Experiment gives K3Sb (cubic, BiF3 type, Fm-3m, 16 atoms per cell) a unit-cell volume of 612.6 Å³.
Experiments find that Sr9Al6O18 (Pa-3, 264 atoms per cell, 300 K) has a unit-cell volume of 3980 Å³.
Experiment gives GeP3 (SnP3 type, R-3m, Z = 6, high-pressure phase, hexagonal axes) a unit-cell volume of 422.4 Å³.
Experiments find that GdNi4In (F-43m, 24 atoms per cell, polycrystal, powder X-ray diffraction) has a unit-cell volume of 353.6 Å³.
Experiments find that Cu3As (cubic, domeykite, I-43d, Z = 16) has a unit-cell volume of 882 Å³.
Experiments find that CeVO4 (zircon, I41/amd, 24 atoms per cell, powder XRD) has a unit-cell volume of 354.9 Å³.
Experiment gives AlH3O3 (P21/c, Z = 8, diffraction) a unit-cell volume of 422.1 Å³.
Experiment gives Be17Zr2 (Nb2Be17 type, R-3m, hexagonal axes, 57 atoms per cell) a unit-cell volume of 542 Å³.